Simulation summary

Task: estimate the r2SCAN+U result for columbite-type NiV2O6.
Answer: highest mode slope 2.5 cm-1/GPa, highest mode Gruneisen parameter 0.46, least Gruneisen parameter of modes from 50 cm-1 -0.13 and bulk modulus 168 GPa

In the lab, NbP (I41md) shows a bulk modulus of 207 GPa (synchrotron XRD in a diamond anvil cell).
Task: estimate the DFT-r2SCAN result for NbP [I41md].
Answer: highest mode slope 2.4 cm-1/GPa, highest mode Gruneisen parameter 1.17, least Gruneisen parameter of modes from 50 cm-1 1.17 and bulk modulus 193 GPa

Task: estimate the r2SCAN+rVV10 result for rhombohedral ScInSe2 [R-3m, No. 166].
Answer: highest mode slope 5.6 cm-1/GPa, highest mode Gruneisen parameter 0.97, least Gruneisen parameter of modes from 50 cm-1 0.7 and bulk modulus 48 GPa

Q: What does DFT-r2SCAN give for PdSe2 [C2/c]?
A: The highest mode slope is 3.6 cm-1/GPa, the highest mode Gruneisen parameter is 0.76, the least Gruneisen parameter of modes from 50 cm-1 is -0.59 and the bulk modulus is 49 GPa.

Q: What does DFT-r2SCAN give for C15 YbCo2?
A: The highest mode slope is 6.0 cm-1/GPa, the highest mode Gruneisen parameter is 2.70, the least Gruneisen parameter of modes from 50 cm-1 is 0.36 and the bulk modulus is 117 GPa.

Q: What does DFT-r2SCAN give for Pt3Al [I4/mcm]?
A: The highest mode slope is 1.8 cm-1/GPa, the highest mode Gruneisen parameter is 1.40, the least Gruneisen parameter of modes from 50 cm-1 is -0.1 and the bulk modulus is 239 GPa.

Task: estimate the DFT-r2SCAN result for hexagonal EuCuP [P63/mmc, No. 194].
Answer: highest mode slope 7.2 cm-1/GPa, highest mode Gruneisen parameter 1.92, least Gruneisen parameter of modes from 50 cm-1 0.9 and bulk modulus 78 GPa

Q: What does DFT-r2SCAN give for Be2PN3 [Cmc21]?
A: The highest mode slope is 4.2 cm-1/GPa, the highest mode Gruneisen parameter is 0.94, the least Gruneisen parameter of modes from 50 cm-1 is 0.1 and the bulk modulus is 231 GPa.

Task: estimate the DFT-r2SCAN result for tetragonal CeFe2Si2 [I4/mmm, No. 139].
Answer: highest mode slope 6.9 cm-1/GPa, highest mode Gruneisen parameter 2.20, least Gruneisen parameter of modes from 50 cm-1 0.98 and bulk modulus 114 GPa

Q: What does DFT-r2SCAN give for half-Heusler TiPtGe [F-43m]?
A: The highest mode slope is 3.0 cm-1/GPa, the highest mode Gruneisen parameter is 2.01, the least Gruneisen parameter of modes from 50 cm-1 is 1.95 and the bulk modulus is 167 GPa.

Q: What does r2SCAN+rVV10 give for tetragonal Hg4TeSe2S [I-42m, No. 121]?
A: The highest mode slope is 9.3 cm-1/GPa, the highest mode Gruneisen parameter is 2.00, the least Gruneisen parameter of modes from 50 cm-1 is 1.2 and the bulk modulus is 53 GPa.

Task: estimate the DFT-r2SCAN result for cubic CuAlCr4S8 [F-43m, No. 216].
Answer: highest mode slope 8.3 cm-1/GPa, highest mode Gruneisen parameter 1.90, least Gruneisen parameter of modes from 50 cm-1 0.0 and bulk modulus 98 GPa